Crystal & Symmetry & Functional & Result & measured \\
\hline
Cs2KZn3As3 & P63/mcm & r2SCAN+rVV10 & volume 28.9 Å³/atom & - \\
Cu2AgSn & P-6m2 & PET-OMat-S (machine-learned potential) & lowest optical phonon at the zone centre (negative if imaginary) 96.56 cm⁻¹ & - \\
calcium chloride & Fm-3m & revPBE+D3 & volume 25.7 Å³/atom & CaCl2 (Pnnm): volume = 28.09 Å³/atom (diffraction) \\
CsIBr2 & R-3m & DD-r2SCANH with spin-orbit coupling & calculated band gap 3.64 eV & - \\